DFT results

crystal & symmetry & case & functional & remark & top zone-centre optical mode [cm-1] & expt. \\
\hline
AlInHg$_2$I$_4$ & P1 & biaxial ε$_∥$ = +1.5%, (001) plane & HSE06 hybrid DFT & without LO-TO splitting & 337 & - \\
SnPb$_3$MgTe$_5$ & R3m & - & GGA-PBEsol & without LO-TO splitting & 199 & - \\
Zn$_2$Hg$_2$CdS$_5$ & Imm2 & - & PET-OMAD-S (machine-learned potential) & without LO-TO splitting & 303 & - \\
ScPS2Se2 & C2 & - & r2SCAN meta-GGA & without LO-TO splitting & 569 & - \\
NiAs-type SnPt & P6$_3$/mmc & biaxial ε$_∥$ = +0.75%, (0001) plane & HSE06 hybrid DFT & without LO-TO splitting & 195 & - \\
SnMgTeO$_6$ & P-31c & - & r2SCAN meta-GGA & without LO-TO splitting & 708 & - \\
Sr4Al6O12S & I-43m & - & r2SCAN meta-GGA & without LO-TO splitting & 930 & - \\
Hf2CoN & Cmcm & - & r2SCAN meta-GGA & without LO-TO splitting & 488 & - \\
GeB$_2$As$_4$O$_{11}$ & C2 & - & HSE06 hybrid DFT & without LO-TO splitting & 1438 & - \\
Ga$_4$InP$_4$As & Cm & - & GGA-PBEsol & without LO-TO splitting & 372 & - \\
CoIrSi$_2$ & Pmn2$_1$ & - & GGA-PBEsol & without LO-TO splitting & 509 & - \\
AlAgSi$_3$O$_8$ & P-1 & - & r2SCAN meta-GGA & without LO-TO splitting & 1170 & - \\
open-framework Si (Si24) & Cmcm & +3.38% shear strain between [010] and [001] & HSE06 hybrid DFT & without LO-TO splitting & 544 & unstrained Si (Fd-3m): highest zone-centre phonon 520 cm⁻¹ (Raman scattering) \\
H4NF & P-43m & +3% shear strain between [110] and [001] & r2SCAN meta-GGA & without LO-TO splitting & 3192 & unstrained H4NF (P63mc): highest zone-centre phonon 2876 cm⁻¹ (powder, Raman spectroscopy) \\
TaNaAs$_2$ & I-42d & - & GGA-PBEsol & without LO-TO splitting & 278 & - \\
ZnHg$_3$Te$_4$ & Pm & - & r2SCAN meta-GGA & without LO-TO splitting & 167 & - \\
BaRh2GeAs & I4mm & +1.5% biaxial strain in the (001) plane & MACE-MPA-0 (machine-learned potential) & without LO-TO splitting & 221 & - \\
cubic ferrosoferric oxide & - & - & vdW-DF2 & without LO-TO splitting & 571 & highest zone-centre phonon 670 cm⁻¹ (cubic spinel (above Verwey transition), single crystal, 150 K, polarized Raman scattering) \\
SrCu2O2 & I41/amd & - & LDA+U & without LO-TO splitting & 625 & - \\
TiW$_2$SiC$_4$ & P3m1 & (0001) biaxial strain, ε$_∥$ = +2%, ε$_⊥$ = 0 & r2SCAN meta-GGA & without LO-TO splitting & 673 & - \\
Ba4CaTe5 & I4/mmm & +1.6% biaxial strain in the (110) plane & HSE06 hybrid DFT & without LO-TO splitting & 155 & - \\
InMg$_2$AgTe$_4$ & I-42m & - & r2SCAN+rVV10 & without LO-TO splitting & 259 & - \\
PbHgCu$_2$S$_4$ & I-42m & biaxial ε$_∥$ = +1%, (001) plane & GGA-PBEsol & without LO-TO splitting & 292 & - \\
B2 CuPd & Pm-3m & at 16 gigapascals & PET-OMAD-S (machine-learned potential) & without LO-TO splitting & 264 & - \\
Ge$_3$TiO$_8$ & P2/m & - & PET-OMAD-S (machine-learned potential) & without LO-TO splitting & 802 & - \\
spinel nickel orthogermanate & - & biaxial ε$_∥$ = -2%, (001) plane & GGA-PBEsol & without LO-TO splitting & 694 & - \\
Cs2ThAu2Se4 & C2/m & - & GGA-PBEsol & without LO-TO splitting & 200 & - \\
C$_{14}$H$_{10}$Br$_4$FeS$_9$ & P-1 & at 4 gigapascals & PET-OMat-S+D3(BJ) (machine-learned potential) & without LO-TO splitting & 3082 & - \\
Zr3Al2 & P42/mnm & - & r2SCAN meta-GGA & without LO-TO splitting & 393 & - \\
AlHf$_3$N$_2$ & Immm & - & PET-OMAD-S (machine-learned potential) & without LO-TO splitting & 520 & - \\
H$_8$Mn$_3$P$_2$O$_{12}$ & P2$_1$/c & - & GGA-PBEsol & not the ground state; without LO-TO splitting & 3046 & - \\
Pb$_3$SrSe$_4$ & Cmmm & - & GGA-PBEsol & without LO-TO splitting & 149 & - \\